We ran DFT (r2SCAN) on RhPt₃B [Immm] and found that its theoretical energy gap including spin-orbit interaction is 0.00 eV. We ran DFT (r2SCAN) on VCr₂Ir₅ [Immm] and found that its theoretical energy gap including spin-orbit interaction is 0.00 eV. We ran r2SCAN+rVV10 on Y₅AlTe₄ [I4/m] and found that its theoretical energy gap including spin-orbit interaction is 0.00 eV. We ran DFT (r2SCAN) on MoMnSb [F-43m] and found that its theoretical energy gap including spin-orbit interaction is 0.00 eV. We ran DFT (r2SCAN) on Y₄TiIr₅ [P4/mmm] and found that its theoretical energy gap including spin-orbit interaction is 0.00 eV. When Ti₅IrPd₄ [P4/mmm] is calculated with DFT (r2SCAN), the theoretical energy gap including spin-orbit interaction is 0.00 eV. When Ca₃Ag₄Sn₇ [C2/m] is calculated with DFT (r2SCAN), the theoretical energy gap including spin-orbit interaction is 0.00 eV. When FeSi₄P₄ [P1] (temperature: 900, carriers: holes, doping: 19) is calculated with r2SCAN's bands with HSE06's correction to the gap (with spin-orbit coupling), the theoretical energy gap including spin-orbit interaction is 1.85 eV. Measurements on FeSi4P4 (P1) find a band gap of 1.18 eV (powder, diffuse reflectance). When Na3U2PuS6 [C2/m] is calculated with DFT (r2SCAN), the theoretical energy gap including spin-orbit interaction is 0.00 eV. We ran DFT (r2SCAN) on CaAu2GaAl [P4/nmm] and found that its theoretical energy gap including spin-orbit interaction is 0.00 eV. When BaMg₆Bi₄ [I4/mmm] is calculated with hybrid DFT (HSE06), the theoretical energy gap including spin-orbit interaction is 0.00 eV. We ran DFT (r2SCAN) on RhSn₄ [I4₁/acd] and found that its theoretical energy gap including spin-orbit interaction is 0.00 eV. When a random mixed crystal of Sc₀.₂₅Y₀.₇₅AlO₃ [Pnma] is calculated with hybrid DFT (HSE06), the theoretical energy gap including spin-orbit interaction is 6.56 eV. We ran DFT (r2SCAN) on K2EuIrO6 [Fm-3m] and found that its theoretical energy gap including spin-orbit interaction is 0.00 eV. We ran DFT (r2SCAN) on Hf₄N₃S [P6₃/mmc] and found that its theoretical energy gap including spin-orbit interaction is 0.00 eV. When Co₅PtAl₆ [Cmmm] is calculated with DFT (r2SCAN), the theoretical energy gap including spin-orbit interaction is 0.00 eV.